Values from experiment

According to lab measurements, NaHF2 (R-3m, hexagonal axes, 12 atoms per cell, 298 K, X-ray powder diffraction with a tungsten internal standard) has a cell volume of 143.3 Å³.
According to lab measurements, AlCuDy (ZrNiAl type, P-62m, 9 atoms per cell) has a cell volume of 171.5 Å³.
In the laboratory, K3N (P63/mcm, 8 atoms per cell, diffraction) shows a cell volume of 399.8 Å³.
According to lab measurements, C10H10I2N2Pd (C2/m, Z = 2, 293 K, diffraction) has a cell volume of 684.2 Å³.
According to lab measurements, La2Ni7 (Ce2Ni7 type, P63/mmc, Z = 4) has a cell volume of 547 Å³.
According to lab measurements, CeNi5Sn (P63/mmc, Z = 4, diffraction) has a cell volume of 411.1 Å³.
In the laboratory, NbFe2 (C14, P63/mmc, Z = 4) shows a cell volume of 159.9 Å³.
According to lab measurements, PdSe2Cl6 (C2/c, Z = 4, diffraction) has a cell volume of 968.7 Å³.
According to lab measurements, Zr3Ni3Sb4 (I-43d, Z = 4, 295 K, diffraction) has a cell volume of 744.1 Å³.
According to lab measurements, Ti6Sn5 (P63/mmc, Z = 2, diffraction) has a cell volume of 418.9 Å³.
According to lab measurements, U3Ni3Sn4 (Y3Au3Sb4 type, I-43d, Z = 4, polycrystal, powder X-ray diffraction) has a cell volume of 825.3 Å³.
In the laboratory, Cs2KMnF6 (Fm-3m, 40 atoms per cell, single crystal, single-crystal X-ray diffraction) shows a cell volume of 745.4 Å³.